Simulation summary

[r2SCAN] SnSi3 in P1: theoretical density = 3.51 g/cm^3, ΔE vs. competing phases = 47 meV/atom, atomisation energy per atom = 4.27 eV per atom
[HSE06] Li2HfO3 in C2/c: computed smallest direct gap = 6.10 eV, computed E_g^SOC = 5.99 eV
[r2SCAN+rVV10] Ba4CaSe5 in R-3m: second-order elastic constant C11 = 71.7 GPa, second-order elastic constant C12 = 23.8 GPa, second-order elastic constant C13 = 31.2 GPa, second-order elastic constant C33 = 68.0 GPa, second-order elastic constant C44 = 34.2 GPa, second-order elastic constant C14 = 10.8 GPa
[r2SCAN+rVV10] C8H13NO3S in P21: shortest C–H bond length = 1.08 angstrom, shortest O–S bond length = 1.44 angstrom, shortest C–O bond length = 1.46 angstrom, shortest C–N bond length = 1.48 angstrom
[r2SCAN] MnRh2S4 in Fd-3m, at 600 K: Λ_median of heat-carrying phonons = 85 nm, median v_g of heat-carrying phonons = 2.9 km/s, median phonon scattering time for heat-carrying modes = 27 ps
[rVV10] K3NaSn3Se8 in P4/nbm: heat of formation = -0.77 eV per atom
[SevenNet-0 (machine-learned potential)] RhPt5 in C2/m, +1.2% uniaxial strain along [100]: lowest ω_opt(Γ) (< 0 if imaginary) = 48.19 cm⁻¹
[r2SCAN+D3(BJ)] HfS3 in P21/m, -1.5% uniaxial strain along [010]: unit-cell edge length a = 5.101 angstrom, b-axis lattice constant = 3.530 angstrom, unit-cell parameter c = 8.990 angstrom, theoretical density = 5.681 g/cm^3, average nearest-neighbour interatomic distance = 2.317 angstrom, shortest center-to-vertex distance in the Hf coordination polyhedron = 2.564 angstrom; vs lab value: HfS3 (monoclinic ZrSe3-type, P21/m): a = 5.114, b = 3.608, c = 8.974 Å (powder XRD, on the paper's own axes); unstrained HfS3 (P21/m): density 5.7 g/cm³
[r2SCAN] La14AlBi in P4/mmm: avg. Bader charge (La) = 0.23 e, avg. Bader charge (Al) = -1.58 e, avg. Bader charge (Bi) = -1.68 e
[r2SCAN + spin-orbit coupling] K(H2)(SH) in Pmc21: valence-band spin splitting = 0.00 meV, conduction-electron spin splitting = 0.00 meV
[PET-OMat-S (machine-learned potential)] CsIrS2 in R3m: lowest ω_opt(Γ) (< 0 if imaginary) = 61.66 cm⁻¹
[r2SCAN] LaFeC2 in P41: maximum spin moment within an atomic sphere = 1.73 Bohr magnetons, avg. spin splitting (VBM − 1 eV to VBM) = 0.181 eV, avg. spin splitting (CBM to CBM + 1 eV) = 0.22 eV, energy change from the most favourable altermagnetic order to the most favourable competing order = 6.1 meV per magnetic atom
[r2SCAN] chalcopyrite Ga2AsP in I-42d: dω/dP of the highest-frequency phonon = 6.3 cm-1/GPa, Grüneisen constant of the highest-frequency vibration = 1.37, minimum mode Grüneisen parameter for frequencies at or above 50 cm-1 = -0.8, modulus of volume elasticity = 80 GPa
[r2SCAN] Pd6Ag5Te in Immm: number of 5p electrons per tellurium atom in filled states = 3.9, occupied Te 5p band centre relative to E_F = -5.46 eV
[r2SCAN] double perovskite Ba2YSbO6 in Fm-3m: V/N = 15.0 Å³ per atom
[r2SCAN] (110) CeSi2P6 surface in Cmc21, top layer 2 P, then SiP2 and, on the other side, top layer P, then 2 P, CeSiP, SiP, P, Ce and P: avg. surface energy γ_s = 0.91 J/m^2, average of the principal surface stresses (mean of both faces, tension positive) = 1.3 N/m